| compound | space group | measured | theory | result |
|---|---|---|---|---|
| TlPbI3 | Cmcm, orthorhombic | volume = 40.81 Å³/atom (diffraction) | PBE | average volume per atom 44 Å3/atom |
| TlCu3S2 | R-3m, rhombohedral | - | HSE06 | calculated minimum direct energy gap 2.26 eV; ρ 5.09 g/cm3 |
| ScInGaN3 | P3m1 | - | PBE | hole effective mass (harmonic mean over directions) 0.683 m_e; VRH shear modulus G 106.8 GPa; E_Hill 270.1 GPa; elastic stiffness coefficient c11 364.8 GPa; elastic stiffness coefficient c12 123.0 GPa |
| Al2Te5 | I4/m, tetragonal | - | r2SCAN+rVV10 | ρ 5.16 g/cm3; E_compound − E_competing phases -9 meV per atom; cohesive energy Ec 3.24 eV per atom |
| hexagonal close-packed Zr | - | - | PBEsol | basal-plane resistivity scaling figure of merit (ρ0λ) 14.84 10⁻¹⁶ Ω m²; ρ0λ along c 9.336 10⁻¹⁶ Ω m² |
| O1-NiO2 | P-3m1, trigonal | - | PBE+D3(BJ) | electron effective mass 0.81 m_e |
| NiAs-type MnSe | - | MnSe (NaCl type, Fm-3m): band gap = 2.5 eV | r2SCANh | calculated band gap 2.1 eV |
| CrTi2O6 | P4_2/mnm, tetragonal | - | r2SCAN+U | magnetic moment per atom 0.2 Bohr magnetons per atom |
| RuVN2 | P-6m2 | - | PBE | electronic DOS in a window of about ±0.2 eV centered on the Fermi energy 0.717 states/eV per atom; average electron speed at the Fermi level 3.253 10⁵ m/s |
| GdRuP | P4/nmm | - | r²SCAN | heat of formation -1.1 eV per atom |
| Hf3CdB4 | P-6m2, hexagonal | - | r²SCAN | average volume per atom 13 Å3/atom |
| NaCa2 | I4/mmm, tetragonal | - | anisotropic Eliashberg theory in PBEsol | Tc obtained by solving the anisotropic Eliashberg equations 0.0 K |